crystal  symmetry  case  method  remark  result  experimental value
indium (In)  I4/mmm, No. 139  -  PBEsol  -  θD from the mean sound velocity 89.86 K  Debye temperature 108 K (low-temperature value)
LiMn2SnN  P4/mmm, No. 123  -  r2SCAN  -  maximum magnetic moment on an individual atom 3.17 μ_B; saturation magnetization 0.00 T; spin polarization ratio at the Fermi energy (absolute value) 0.0 %; energy of the lowest non-ferromagnetic order relative to the ferromagnetic state -89 meV per magnetic atom  -
LiSi2N3  -  (110) film, about 9 Å thick (on the ordered crystal's own axes), with Ag for the outermost Li  PBE  -  calculated lowest direct band-gap energy E_dir 2.699 eV  -
SrCaPt2Cd  Imm2  (010) surface, 11.7 Å film  PBE  -  work function 3.20 eV  -
molybdenum dibromide dioxide (MoO2Br2)  Cc, No. 9  -  r2SCAN  -  electronic part of the relative permittivity (εel) 5.33  -
AgTe3I  Pma2, No. 28  -  r²SCAN+rVV10  -  magnetic moment 0.00 Bohr magnetons per atom  -
Li6MgBr6Cl2  Imm2, No. 44  -  r2SCAN  without LO-TO splitting  maximum zone-center phonon frequency (no LO-TO splitting) 380 cm⁻¹  -
ThMn2AlSi2  Cmmm, No. 65  -  r2SCAN  -  spin polarisation P of the electric current 0.0 %; lowest plasma frequency ωp along any direction 2.38 eV; ωp (maximum over directions) 2.95 eV; ρλ product 22.2 10⁻¹⁶ Ω m²; ρλ along the best axis 19.3 10⁻¹⁶ Ω m²; worst-axis ρλ product 28.2 10⁻¹⁶ Ω m²  -
rock-salt lead selenide  Fm-3m, No. 225  -  PET-OMAD-S (machine-learned potential)  -  mean atomic volume 28.4 Å3/atom  volume 28.67 Å³/atom (298 K, diffraction)
Ge(NH3)Br2  Cm, No. 8  -  r²SCAN+D4  -  E_form -0.53 eV/atom  -
CsMnCrTe2  I-4m2  -  r²SCAN+rVV10  -  density 5.34 g/cm³; E_hull (compound itself excluded from the hull) 11 meV/atom; cohesive energy per atom 3.38 eV/atom  -
MgCd5  P-62m  -  PBEsol  -  mean density of states in a window of roughly ±0.4 eV centred on EF 0.270 states/eV per atom; max. Γ phonon freq. (computed cell) 203.9 cm⁻¹; enthalpy of mixing ΔH_mix with respect to pure P63/mmc cadmium and P63/mmc magnesium -50.13 meV/atom  -
NaCrTiO4  P2/m, No. 10  -  LDA  -  density 3.98 g/cm³  -
CsCoO2  C2/c, No. 15  -  a learned potential  -  energy of the lowest competing structure from a structure search relative to this crystal (both relaxed with an MLIP only) -65 meV/atom  -
rock-salt LaSe  Fm-3m  +1.5% biaxial strain in the (001) plane, other dimensions held  PET-OMat-S (machine-learned potential)  -  lowest Γ-point phonon frequency excluding acoustic modes (imaginary reported as negative) 161.2 cm⁻¹  -
La5Ge3P  P63/mcm, No. 193  -  r²SCAN+rVV10  -  density 6.03 g/cm³; E_hull (compound itself excluded from the hull) 91 meV/atom; cohesive energy per atom 5.17 eV/atom; N(EF) 0.06 per eV per atom  -
In3AsSe3  R3m  -  r2SCAN  -  magnetic moment 0.00 Bohr magnetons per atom  -
Lu2HgO2Br4  C2/m, No. 12  -  an optimally tuned hybrid (PBE-based, with a spin-orbit correction)  -  calculated direct–fundamental bandgap difference (optimally tuned hybrid functional) 0.42 eV  -
Ba2HfF8  Pnma  -  HSE06  -  calculated smallest direct gap 9.20 eV; density 6.04 g/cm³; E_hull (compound itself excluded from the hull) -14 meV/atom  -
Cr2O3F  Pmc21, No. 26  -  PBE+U  -  mean atomic volume 11.2 Å3/atom  -
Rb2MnBr5  P4/mmm, No. 123  -  r²SCAN+U  -  density 3.59 g/cm³; E_hull (compound itself excluded from the hull) 35 meV/atom  -
TmTl6  Fm-3m, No. 225  -  PBEsol, quasi-harmonic to first order  -  direction-averaged linear CTE at 300 K from PBEsol 19.9 ppm/°C; Grüneisen γ (PBEsol, 300 K) 1.73; (∂P/∂T)_V at 300 K from PBEsol 2.53 MPa/K  -
Li2CoTiO4  C2  -  r2SCAN  -  mean atomic volume 8.8 Å3/atom  -
Ca4Co3H12  Im-3m  -  r2SCAN  -  maximum magnetic moment on an individual atom 1.25 μ_B; saturation magnetization 0.07 T; spin polarization ratio at the Fermi energy (absolute value) 100 %; energy of the lowest non-ferromagnetic order relative to the ferromagnetic state -158 meV per magnetic atom  -